DFT-r2SCAN gives yttrium oxysulfate (Y$_{2}$O$_{2}$(SO$_{4}$)) (C2/c) an E$_{form}$ of -2.95 eV/atom.
DFT-r2SCAN predicts that Mn2RhPt (I4/mmm) has a cell volume per atom of 14.2 A^3/atom.
DFT-r2SCAN gives iron disilicide (FeSi$_{2}$) (P4/mmm) a cell volume per atom of 12.2 A^3/atom. Measurements on FeSi2 (P4/mmm) find a volume of 12.88 Å³/atom (diffraction).
DFT-r2SCAN gives Hf$_{3}$CS$_{2}$ (R-3m) an E$_{form}$ of -1.51 eV/atom.
DFT-r2SCAN predicts that HfVNb$_{2}$N$_{4}$ (P-6m2) has a N(E) within ~0.2 eV of E$_{F}$ of 0.235 states/eV per atom, a G$_{VRH}$ of 186.6 GPa, an E$_{VRH}$ of 466.5 GPa, a C$_{11}$ of 580.8 GPa, a C$_{12}$ of 180.7 GPa and a C$_{13}$ of 155.8 GPa.
r2SCAN+rVV10 predicts that CdAs (P4$_{2}$/mnm) has a density of 5.91 g cm⁻³, an energy relative to competing phases of 25 meV/atom and an E$_{coh}$ of 2.32 eV/atom. Measurements on CdAs (orthorhombic, Pbca) find a density of 6.63 g/cm³.
r2SCAN+U+rVV10 gives Co$_{2}$CrCl$_{6}$ (Pnnm) a magnetization M of 0.00 μB/atom.
DFT-PBE gives LiNbO3-type magnesium metasilicate (remark: doubtful: it includes the strain energy of another functional's geometry) an E$_{form}$ of -2.57 eV/atom. Experimentally, MgSiO3 (enstatite, Pbca) has a formation enthalpy of -1546.8 kJ/mol (298 K).
DFT-r2SCAN predicts that ScNbB$_{4}$ (P6/mmm) has an E$_{form}$ of -0.94 eV/atom.
DFT-r2SCAN predicts that ordered In$_{0.75}$Al$_{0.25}$N (I-42m) has a cell volume per atom of 14.1 A^3/atom.
r2SCANh gives ordered LuSI$_{0.5}$Cl$_{0.5}$ (P2/c) a magnetization M of 0.00 μB/atom.
DFT-PBEsol predicts that HfNbC2 (P4/mmm) (1 + 1 superlattice) has a ρ$_{ph}$(300 K) in the ab plane of 21.49 μΩ cm, a phonon-limited resistivity along the c axis at 300 K of 14.55 μΩ cm, an e-ph coupling constant of 0.609 and a mean free path of electrons at 300 K of 5.971 nm.
PBEsol predicts that Si: silicon with 1 C added and 3 Si removed, in charge state −2, structure 26d61f has a relative energy (starting structure = 0) of -2.00 eV.
DFT-PBEsol gives HfV$_{2}$NbN$_{4}$ (P-6m2) (remark: without LO-TO splitting) a highest phonon wavenumber at q = 0 (without LO–TO splitting) of 689 cm-1.
HSE06@PBE gives GaAlN2 (P4/mmm) a theoretical minimum direct band gap of 3.447 eV.
GFN1-xTB (tight binding) gives palladium (Pd) (Fm-3m) (ε$_{biax}$ = +2.25% in the (001) plane, all other strains zero) an energy relative to the unstrained structure of 14.85 meV/atom and an avg. in-plane stress (+ = tension) of 6.001 GPa.
revPBE predicts that cubic diamond (carbon) (ε$_{biax}$ = +2% in the (001) plane, all other strains zero) has a harmonic mean of the directional hole effective masses of 0.334 m0. When C (diamond, Fd-3m) is measured, the hole mass is 1.1 m_e (single crystal, 1e+16 carriers per cm³, 300 K, type IIb, p-type, optical).
DFT-HSE06 gives ordered PbZr$_{0.5}$Ti$_{0.5}$O$_{3}$ (P4mm) a theoretical minimum direct band gap of 4.212 eV.
PET-OMAD-S (machine-learned potential) predicts that TiNb$_{3}$C$_{4}$ (Pm-3m) has a bulk elastic modulus of 265 GPa.
DFT-r2SCAN gives Mo2Cu3Ga8 (I-43d) a cell volume per atom of 16.2 A^3/atom.
PET-OMAD-S (machine-learned potential) gives BAlP2 (P3m1) (remark: without LO-TO splitting) a highest phonon wavenumber at q = 0 (without LO–TO splitting) of 680 cm-1.
PET-MAD-S 1.6 (machine-learned potential) predicts that VWC (I-4m2) has a C$_{44}$ of 84.01 GPa, a Poisson's ratio (Voigt–Reuss–Hill average) of 0.317, a polycrystalline longitudinal sound velocity of 5.792 km s⁻¹, a polycrystalline shear wave velocity of 2.997 km s⁻¹ and a Debye temperature from elastic constants of 439.7 K.
DFT-PBEsol predicts that nickeline (NiAs) (P63/mmc) (-1% biaxial strain in the (11-20) plane) has a lattice strain Δd/d$_{0}$ of the (11-20) planes of 1.124 %.
MACE-MPA-0 (machine-learned potential) predicts that Ru2CuAl (Pmm2) has a bulk elastic modulus of 207 GPa.